PBE+D3(BJ) gives brucite MgH₂O₂ (-0.5% uniaxial strain parallel to [11-20]) a shear modulus (Hill average) of 43.52 GPa, a Young's modulus (Hill average) of 104.4 GPa, an energy relative to the unstrained cell of 0.129 meV/atom, a uniaxial stress, positive in tension of -0.770 GPa and a Poisson's ratio (Hill average) of 0.200. In the lab, unstrained MgH2O2 (P-3m1) shows a shear modulus of 35.8 GPa (Brillouin elastic constants).